Simulation summary

1. ilmenite-type ZnTiO3 (R-3): HSE06 calculated smallest direct gap 4.780 eV; vs experimental value: band gap = 3.1 eV
2. ordered Ga0.8Al0.2As0.6Sb0.4 (R3m, No. 160): HSE06 calculated smallest direct gap 0.391 eV
3. ordered Cd0.75Hg0.25S (Amm2, No. 38), -1.5% biaxial strain in the (010) plane: DD-PBE0 calculated smallest direct gap 1.644 eV, median energy of the optical transitions 6.330 eV
4. ordered WSe1.5Te0.5 (P3m1, No. 156), +3% biaxial strain in the (0001) plane, other dimensions held: LDA calculated smallest direct gap 0.880 eV
5. Al2PAs (P21/m), on the lattice of Ga2PAs: GW (G₀W₀@PBEsol) calculated smallest direct gap 0.775 eV
6. SrNbNO2 (Ima2): mTASK calculated smallest direct gap 1.172 eV; vs experimental value: SrNbNO2 (alloy, I4/mcm): band gap = 1.9 eV (optical absorption edge)
7. ordered Hg0.6Zn0.4S (Imm2, No. 44): B3LYP calculated smallest direct gap 1.489 eV
8. SrZrTeO6 (P312): LDA calculated smallest direct gap 2.651 eV
9. F2SeTh (Pmmn, No. 59): r2SCAN calculated smallest direct gap 2.581 eV
10. ClFH4Mg2Rb2 (I4/mmm, No. 139): PBEsol calculated smallest direct gap 1.915 eV
11. BiIn2Sb(110) slab (I-42d, No. 122), 4.7 Å film: HSE06 calculated smallest direct gap 1.750 eV
12. Al2N3Sc (I-4m2, No. 119), at 5 GPa: mTASK calculated smallest direct gap 3.794 eV
13. AgFrS(100) slab (Cmcm, No. 63), 10.7 Å film: r2SCAN calculated smallest direct gap 2.098 eV
14. ordered Hf0.5Ti0.5Se2 (P2/m, No. 10), +2% biaxial strain in the (100) plane: TM (remark: doubtful: the gap is so narrow that the bands may be crossed or inverted) calculated smallest direct gap 0.151 eV
15. Bi2Ge3Te6 (R-3m, No. 166): optB88-vdW calculated smallest direct gap 0.664 eV; vs experimental value: band gap = 0.24 eV (0 K, intrinsic conductivity against temperature)
16. In3AlSbP3 (Pmm2): TASK calculated smallest direct gap 1.517 eV
17. Br3ClH3I2Li3 (Cm, No. 8), +0.5% biaxial strain in the (001) plane: AM05 calculated smallest direct gap 4.122 eV
18. CsNaMg2Sb2 (P4mm): HSE06 calculated smallest direct gap 1.477 eV
19. AlGa3Se4 (C2): HSE06 calculated smallest direct gap 1.824 eV, hole mass (harmonic mean over directions) 0.392 m_e
20. SiGe (I212121): HSE06 calculated smallest direct gap 1.240 eV
21. TlSiS3 (P-31m): HSE06+D3 calculated smallest direct gap 1.816 eV
22. TeO3 (R-3c), +2.4% biaxial strain in the (0001) plane, other dimensions held: HSE06 calculated smallest direct gap 2.597 eV
23. SbAlCl6 (C2/m), +1% biaxial strain in the (010) plane, other dimensions held: HSE06+D3 calculated smallest direct gap 4.626 eV, energy relative to the unstrained cell 0.109 meV/atom, mean in-plane stress, positive in tension 0.080 GPa
24. AlMgO4Sc (R3m, No. 160): DD-PBE0 calculated smallest direct gap 7.043 eV